{"formula": "tetragonal silver tetraiodocadmate", "sg": "I-42m, No. 121", "case": "-1.2% biaxial strain in the (100) plane", "xc": "PET-OMat-S (machine-learned potential)", "volume [Å³/atom]": 40}
{"formula": "orthorhombic Y₂Pt intermetallic", "sg": "Pnma, No. 62", "case": "+2% biaxial strain in the (100) plane", "xc": "PET-MAD-S 1.6 (machine-learned potential)", "volume [Å³/atom]": 25}
{"formula": "YB", "sg": "R-3m", "xc": "r2SCAN+D4", "volume [Å³/atom]": 17}
{"formula": "Zn2MoO4(SeO3)", "sg": "P21", "xc": "revPBE", "remark": "it relaxed far from the starting structure", "volume [Å³/atom]": 19, "measured": "volume = 13.87 Å³/atom (293 K, diffraction)"}
{"formula": "orthorhombic Hf₆MnFe₅ intermetallic", "sg": "Immm, No. 71", "xc": "r2SCAN meta-GGA", "volume [Å³/atom]": 15}
{"formula": "rhombohedral ordered Zn₀.₇₅Cd₀.₂₅O₂", "sg": "R-3, No. 148", "xc": "r2SCAN+rVV10", "volume [Å³/atom]": 10}
{"formula": "triclinic W₂NaSbO₈", "sg": "P1, No. 1", "xc": "r2SCAN+rVV10", "volume [Å³/atom]": 13}
{"formula": "rhombohedral Bi₄CuGeIr₇Te₃Se₈", "sg": "R3, No. 146", "xc": "r2SCAN meta-GGA", "volume [Å³/atom]": 21}
{"formula": "trigonal IrZn₄C₃ (iridium zinc carbide)", "sg": "P-3m1, No. 164", "xc": "r2SCAN meta-GGA", "volume [Å³/atom]": 14}
{"formula": "tetragonal ZrP₂Se₆", "sg": "P4₂/m, No. 84", "xc": "r2SCAN+rVV10", "volume [Å³/atom]": 27}
{"formula": "trigonal Zn₂Sr₂O₂SeS", "sg": "P3m1, No. 156", "xc": "r2SCAN meta-GGA", "volume [Å³/atom]": 20}
{"formula": "tetragonal MoRuRhSi (molybdenum ruthenium rhodium silicide)", "sg": "I4/mmm, No. 139", "xc": "GGA-PBEsol", "volume [Å³/atom]": 13}